Measured properties

Mn5Si3 (P63/mcm, 16 atoms per cell, diffraction) by measurement -> cell volume V 198.1 Å³
HoMo6Se8 (rhombohedral, R-3, 45 atoms per cell, hexagonal axes) by measurement -> cell volume V 903 Å³
Cu2CdGeSe4 (Pmn21, Z = 2, 295 K, powder XRD) by measurement -> cell volume V 363.8 Å³
Ca3Ni7B2 (R-3m, hexagonal axes, 36 atoms per cell, diffraction) by measurement -> cell volume V 493.6 Å³
RbYTe2O6 (Pnma, 40 atoms per cell, 298 K, diffraction) by measurement -> cell volume V 715.9 Å³
BaLi2(CdGe)2 (R-3m, hexagonal axes, 21 atoms per cell, single crystal, 200 K, single-crystal X-ray diffraction) by measurement -> cell volume V 477.2 Å³
NbAs (tetragonal, I41md, 8 atoms per cell, powder, 300 K, synchrotron XRD) by measurement -> cell volume V 139.4 Å³
CaH8C6O7 (C2/m, 88 atoms per cell, 100 K, diffraction) by measurement -> cell volume V 875.2 Å³
Tb2Ti2O7 (Fd-3m, Z = 8, X-ray diffraction) by measurement -> cell volume V 1048 Å³
Tb3Ga5O12 (garnet, Ia-3d, Z = 8) by measurement -> cell volume V 1879 Å³
Sm (rhombohedral, ABABCBCAC stacking, R-3m, 9 atoms per cell, 298 K, hexagonal axes) by measurement -> cell volume V 298.9 Å³
Ni2TaAl (Cu2MnAl type, Fm-3m, 16 atoms per cell) by measurement -> cell volume V 210.5 Å³
CeRhSn (P-62m, 9 atoms per cell) by measurement -> cell volume V 196 Å³
Sr2TaN3 (C2/c, Z = 8, diffraction) by measurement -> cell volume V 848.7 Å³
HgSe (F-43m, Z = 4, diffraction) by measurement -> cell volume V 224.5 Å³
Co6W6C (Fd-3m, Z = 8) by measurement -> cell volume V 1294 Å³